Calculated properties

Compound, Space group, Case, Functional, Remark, Result, measured
Ga2GeO4, No. 40, -, r²SCAN, signs depend on the cell's orientation, piezoelectric modulus e15 0.00 C/m²; piezoelectric modulus e24 0.49 C/m²; piezoelectric modulus e31 0.47 C/m²; piezoelectric modulus e32 0.67 C/m²; piezoelectric modulus e33 0.47 C/m², -
C6H12N2S4, C2/m, -, r2SCAN+rVV10, -, calculated density 1.54 g/cc, -
Hf6C, No. 162, "B-on-C substitution, 1 in 4", r²SCAN, -, DOS near EF (about ±0.4 eV) 0.773 states/eV per atom, -
Ga2AlAs3, No. 119, "+2.4% biaxial strain in the (001) plane, other dimensions held", HSE06@PBE, -, calculated minimum direct band gap 1.154 eV, -
Ga2SiTe, I-42d, -, HSE06 + SOC, -, intrinsic electrical conductivity in the a direction divided by the relaxation time at 900 K 0.0038 ×10¹⁸ per Ω m s; intrinsic σ/τ along c at 900 K 0.0027 ×10¹⁸ per Ω m s, -
CsGa4O(OH)3F8, No. 8, "gap: G0W0, wavelength: 589, thickness: 500", "r2SCAN with independent particles and G0W0's gap, where absorption reaches 1 per μm", "by direct transitions alone, 0.54 eV above the indirect gap", absorption onset (α = 1 μm⁻¹) 7.10 eV, -
Ge4Te3S, P2/c, -, r2SCAN + SOC, "The undoped crystal's own electrons and holes change the coefficient by 10 μV/K or more up to 10¹⁸ per cm³ at 600 K and up to 10¹⁹ at 900 K, and the second set's often at heavier doping and lower temperature too. Those values hang on the gap, and on giving electrons and holes the same relaxation time. r2SCAN usually makes a gap too narrow. HSE06 gives these bands a gap of 0.65 eV", carrier concentration n = p in the undoped material at 300 K 3.4e+15 cm^-3; carrier concentration n = p in the undoped material at 600 K 7.5e+17 cm^-3; carrier concentration n = p in the undoped material at 900 K 8e+18 cm^-3, -
Ra2InNbO6, No. 225, -, HSE06, -, calculated bandgap energy 5.1 eV, -
La2Au6Ga3, R-3c, -, r²SCAN, -, imaginary part of the interband dielectric function at 3 eV 12; imaginary part of the interband dielectric function at 5 eV 6.9, -
SnGeS3, No. 14, -, r2SCAN+rVV10, -, electron effective mass m* 1.00 m₀, -
C18H10Cl2O2S2, No. 2, at 2 GPa, HSE06+D3, -, volume per atom 10 Å3/atom, "C18H10Cl2O2S2 (P-1) at ambient pressure: volume = 11.20 Å³/atom (130 K, diffraction)"
Mg10(CN2)9Cl2, No. 164, -, r2SCAN+rVV10, -, sliding energy barrier 0.84 meV/Å², -
Mo6Ni6C, Fd-3m, -, r²SCAN, -, G 130 GPa; modulus of elasticity in tension 339 GPa; negative ratio of transverse to axial strain 0.30; calculated density 9.84 g/cc; K 282 GPa; universal elastic anisotropy index 0.03, -
Cu2HgSnTeS3, No. 8, -, r2SCAN + SOC, "The undoped crystal's own electrons and holes change the coefficient by 10 μV/K or more up to 10¹⁹ per cm³ at 300 K, up to 10²⁰ at 600 K and up to 10²⁰ at 900 K, and the second set's often at heavier doping and lower temperature too. Those values, of which some even have their sign reversed, hang on the gap, and on giving electrons and holes the same relaxation time. r2SCAN usually makes a gap too narrow. HSE06 gives these bands a gap of 0.51 eV", Seebeck coefficient along the most conductive principal axis at 300 K without doping -5 μV/K; Seebeck coefficient along the most conductive principal axis at 600 K without doping -11 μV/K; Seebeck coefficient along the most conductive principal axis at 900 K without doping -17 μV/K; thermoelectric power of the undoped crystal along its second-best conducting axis at 300 K -77 μV/K; thermoelectric power of the undoped crystal along its second-best conducting axis at 600 K -85 μV/K; thermoelectric power of the undoped crystal along its second-best conducting axis at 900 K -90 μV/K, -
BiInSnBr6, P-31c, -, HSE06, -, calculated minimum direct energy gap 2.05 eV; calculated Eg^SOC 1.23 eV; calculated Eg^dir (with SOC) 1.23 eV, -
BaPt4As6, No. 15, -, HSE06 + SOC, -, intrinsic conductivity per unit relaxation time (σ/τ) at T = 300 K 8.2e-06 ×10¹⁸ per Ω m s; intrinsic conductivity per unit relaxation time (σ/τ) at T = 600 K 0.012 ×10¹⁸ per Ω m s; intrinsic conductivity per unit relaxation time (σ/τ) at T = 900 K 0.18 ×10¹⁸ per Ω m s, -
RuRh2Zn, No. 123, -, r²SCAN, -, formation energy -0.2 eV/atom, -
Zr6PtSb2, No. 189, "+3.6% biaxial strain in the (11-20) plane, other dimensions held", PBEsol, -, min. optical phonon freq. at Γ (imag. as negative) 87.29 cm^-1, -
double perovskite Sr2DySbO6, -, -, r²SCAN, -, phonon free energy Fph(50 K) 57 meV atom⁻¹; phonon free energy Fph(100 K) 55 meV atom⁻¹; phonon free energy Fph(200 K) 43 meV atom⁻¹; phonon free energy Fph(298 K) 23 meV atom⁻¹; phonon free energy Fph(600 K) -76 meV atom⁻¹; phonon free energy Fph(1000 K) -264 meV atom⁻¹, -
PdP2S6, No. 5, -, r2SCAN+rVV10 and r2SCAN, -, Froehlich coupling parameter of the electron polaron 0.156; polaron binding energy E_pol (electron) 5.5 meV; polaron effective mass m*p (electron) 0.67 m₀; dimensionless Fröhlich hole–phonon coupling constant 0.201; hole-polaron binding energy Eb 7.1 meV; h⁺ polaron eff. mass 1.1 m₀, -
V7SbO20, No. 1, -, HSE06, -, calculated bandgap energy 2.9 eV, -
double perovskite Sr2DyNbO6, -, -, HSE06, 4f levels left out, calculated minimum direct energy gap 4.92 eV, -
Ag3In2SbSe6, No. 164, -, r²SCAN, -, C11 108 GPa; C12 47.9 GPa; C13 43.9 GPa; C33 83.1 GPa; C44 15.7 GPa; C14 -7.3 GPa, -
Bi2ZnZrO6, No. 146, Al-on-Zn substitution, r2SCAN with HSE06 band edges, -, emission FWHM at 300 K for hole capture in charge state 0 0.70 eV, -
CaCu4Si2, Cmmm, -, r²SCAN, -, C44 68.4 GPa; C55 32.3 GPa; C66 76.2 GPa, -
Ga3AsTeSe2, No. 8, -, r2SCAN + SOC, "The undoped crystal's own electrons and holes change the coefficient by 10 μV/K or more up to 10¹⁸ per cm³ at 600 K and up to 10¹⁹ at 900 K, and the second set's often at heavier doping and lower temperature too. Those values, of which some even have their sign reversed, hang on the gap, and on giving electrons and holes the same relaxation time. r2SCAN usually makes a gap too narrow. HSE06 gives these bands a gap of 0.85 eV", undoped electrical conductivity over relaxation time along the best-conducting direction at 300 K 0.00050 ×10¹⁸ per Ω m s; undoped electrical conductivity over relaxation time along the best-conducting direction at 600 K 0.082 ×10¹⁸ per Ω m s; undoped electrical conductivity over relaxation time along the best-conducting direction at 900 K 0.58 ×10¹⁸ per Ω m s; undoped σ/τ along the second-best conducting axis at 300 K 0.00035 ×10¹⁸ per Ω m s; undoped σ/τ along the second-best conducting axis at 600 K 0.061 ×10¹⁸ per Ω m s; undoped σ/τ along the second-best conducting axis at 900 K 0.43 ×10¹⁸ per Ω m s, -
Fe2As (diiron arsenide), No. 129, -, r²SCAN, -, CIELAB lightness 76; color coordinate a* 3; CIELAB yellow-blue coordinate b* 6, -
C30H24N10O2, P-1, -, r2SCAN+rVV10, -, electron density-of-states effective mass 4.4 m₀; effective DOS Nc (T = 300 K) 2.3e+20 cm^-3; energy difference between the first and second conduction bands 0.16 eV; hole DOS mass mdh 19 m₀; effective valence band density of states (300 K) 2.1e+21 cm^-3; valence-band separation Ev1 − Ev2 1.07 eV, -
TiRhPt6, No. 123, -, r²SCAN, -, magnetization M 0.0 μB per atom, -
FrCeAuTe3, No. 63, -, r2SCAN+rVV10, -, formation energy -1.1 eV/atom, -
Cu2Al2Se3S, No. 5, -, PBEsol, -, volume per atom 20 Å3/atom, -
Ti2V3W2, No. 166, -, r²SCAN, -, resistivity–mean free path product along the worst axis 21.7 ×10⁻¹⁶ Ω m², -